DFT results

C49-TiSi2(010) contact on Si0.5Ge0.5(001) with As at the Ge or Si site of the interface, 1.62 x 10^14 cm^-2
functional: DFT-r2SCAN
remark: an idealized interface; this method failed its lab check
energy relative to the main interface site (in place of Si, in the interior of C49-TiSi2): 1.42 eV

tetragonal Ir3NbV2 (P4/mmm)
functional: SevenNet-0 (machine-learned potential)
lowest optical phonon at the zone centre (negative if imaginary): 52.32 cm⁻¹

monoclinic sodium ozonide (P2_1), +0.5% [001] uniaxial strain
functional: DFT-r2SCAN
volume: 13.0 Å³/atom
observed: unstrained NaO3 (Imm2): volume = 13.33 Å³/atom (diffraction)

cubic cobalt monosilicide (110) on a monoclinic CuNbO3 (110) substrate
functional: r²SCAN+rVV10
remark: this method failed a lab check: work of separation
work of separation: 1.31 J/m²

tetragonal Hf2GeN4 (I-42d), +2.4% strain along [001], no Poisson relaxation
functional: r²SCAN+D3(BJ)-ATM+SOC
energy relative to the unstrained cell: 6.359 meV/atom
uniaxial stress, positive in tension: 6.412 GPa

PdIn (Pm-3m), dilute Al solute
functional: DFT-r2SCAN
remark: it replaces In
heat of solution at saturation: 0.22 eV
change of volume: -5.2 Å³ per solute atom

wurtzite cadmium sulfide (P6_3mc), -1% [0001] uniaxial strain
functional: vdW-DF3-opt1
theoretical band gap: 1.02 eV
observed: unstrained CdS (hexagonal, P63mc): band gap = 2.42 eV

tetragonal K4OBr2 (I4/mmm), CB electrons
functional: r²SCAN + SOC
Seebeck coefficient at 300 K (doping 1e+18 per cm³): -382 μV/K
Seebeck coefficient at 300 K (doping 1e+19 per cm³): -194 μV/K
Seebeck coefficient at 300 K (doping 1e+20 per cm³): -59 μV/K